Values from experiment

Task: give the experimental result for CdFe2O4 (spinel, Fd-3m, 56 atoms per cell).
Answer: conventional cell volume 654.9 Å³

Q: What conventional cell volume has been measured for Sr2P2O7 (Pnma, 44 atoms per cell, diffraction)?
A: 631 Å³.

Task: give the experimental result for CsI (Pm-3m, 2 atoms per cell, 298 K).
Answer: conventional cell volume 95.44 Å³

Q: What conventional cell volume has been measured for K2ZnSn2Se6 (P4/ncc, Z = 4, 293 K, diffraction)?
A: 1300 Å³.